We ran r2SCAN on Mg4Rh7P6 in Im-3m and found that its stiffness matrix element C11 is 273 GPa, its stiffness matrix element C12 is 114 GPa and its stiffness matrix element C44 is 84.2 GPa. We ran HSE06 on Sr₂I₃Cl in C2/m and found that its calculated E_g (direct) is 4.74 eV, its calculated band gap with SOC is 4.48 eV and its calculated spin-orbit-corrected direct band-gap energy is 4.49 eV. We ran r2SCAN on Al₅Ni₄Y₂ in Fmmm and found that its unscreened Drude plasma energy is 3.27 eV, its minimum unscreened plasma energy over polarizations is 2.92 eV, its energy of the lowest plasmon mode is 15.45 eV, its percentage of solar radiation absorbed by an opaque slab is 44 %, its daylight transmittance of a 10 nm film is 28 % and its width of the hyperbolic frequency range is 0.00 eV. We ran r2SCAN on GaFe₅Ge₂ in I4/mmm and found that its shear elastic modulus is 59 GPa and its Young modulus is 155 GPa. When CaK₄Br₆ in R3̄c is calculated with r2SCAN+rVV10, the calculated energy band gap is 4.97 eV. When the (100) facet of GaTaCo₂ in Fm3̄m (outermost layer TaGa, subsurface 2 Co) is calculated with r2SCAN, the vacuum work function is 4.15 eV. We ran LDA on SiSe2 in P3221 (remark: without LO-TO splitting) and found that its top zone-centre optical mode is 433 cm-1. Experimentally, SiSe2 (bulk chain structure of edge-sharing tetrahedra, Ibam) has a highest zone-centre phonon of 515 cm⁻¹ (Raman). When the Al(Ga)–V(In) pair in ZnGaInO₄ in P2/m (modeled as an ordered alloy) is calculated with PBE0 (remark: the host may rearrange around Al_Ga–v_In(0); Al_Ga–v_In can rearrange into a lower defect; the host may rearrange around v_In(0)), the pair binding energy (Al(Ga)⁰ + V(In)⁰ → (Al(Ga)–V(In))⁰, energy released on pairing) is 0.05 eV. When MoBa₃O₆ in P2₁/c is calculated with HSE06, the calculated energy band gap is 3.52 eV. When AlGaBiSe₄ in P4/nnc is calculated with r2SCAN+rVV10 (remark: without LO-TO splitting), the top zone-centre optical mode is 417 cm-1. We ran r2SCAN on TaBi₃O₇ in C222₁ and found that its formation energy from the elements is -1.90 eV/atom. When PbZn₂B₂O₆ in Pccn is calculated with r2SCAN, the Pugh's ratio B/G is 2.30, the longitudinal speed of sound is 3.98 km s⁻¹, the shear sound velocity is 2.09 km s⁻¹, the mean sound velocity v_m is 2.33 km s⁻¹, the θ_Debye is 292 K and the κ_ph,min is 0.80 W/(m K).